With r2SCAN+rVV10, we obtain for SrPtGa6 in P4/mmm a heat of formation of -0.56 eV per atom.
Calculations on Sr2AgZn2P3 in P63mc with DFT-r2SCAN yield a heat of formation of -0.72 eV per atom.
Calculations on TaV4N5 in C2 with DFT-r2SCAN yield a heat of formation of -1.33 eV per atom.
Calculations on Fe2UO6 in P-31c with DFT-r2SCAN yield a heat of formation of -2.25 eV per atom.
With optB86b-vdW, we obtain for Tl3In2F7 in P312 a heat of formation of -2.01 eV per atom.
Calculations on Zr2WC2P in P3m1 with DFT-r2SCAN yield a heat of formation of -0.69 eV per atom.
Calculations on GaAl2P2As in Cm with DFT-PBE yield a heat of formation of -0.51 eV per atom.
Measurements on LaAl2 (Fd-3m) find a formation enthalpy of -36 kcal/mol (298 K). With DFT (LDA), we obtain for cubic Laves phase LaAl2 in Fd-3m a heat of formation of -0.51 eV per atom.
With r2SCAN+rVV10, we obtain for Ca3Fe2O4Br2 in I4/mmm a heat of formation of -2.32 eV per atom.
With r2SCAN+U, we obtain for NaV4O10 in P21/c a heat of formation of -2.34 eV per atom.
Measurements on RbSb (P212121) find a formation enthalpy of -100 kJ/mol (298.15 K, National Bureau of Standards selected value). With DFT-PBE, we obtain for RbSb in P212121 a heat of formation of -0.44 eV per atom.
With DFT-r2SCAN, we obtain for Hf2VCN2 in P3m1 a heat of formation of -1.42 eV per atom.
With DFT-r2SCAN, we obtain for Fe3ZrF13 in R-3m a heat of formation of -2.98 eV per atom.
Calculations on Rb2ThUO6 in Fm-3m with DFT-r2SCAN yield a heat of formation of -3.19 eV per atom.
As measured, SrP2O6 (phase not stated) has a formation enthalpy of -587.5 kcal/mol (derived from vapour pressure data, Knudsen effusion). With DFT-r2SCAN, we obtain for strontium metaphosphate in C2 a heat of formation of -2.68 eV per atom.
Calculations on half-Heusler LiMgBi in F-43m with r2SCAN+rVV10 yield a heat of formation of -0.35 eV per atom.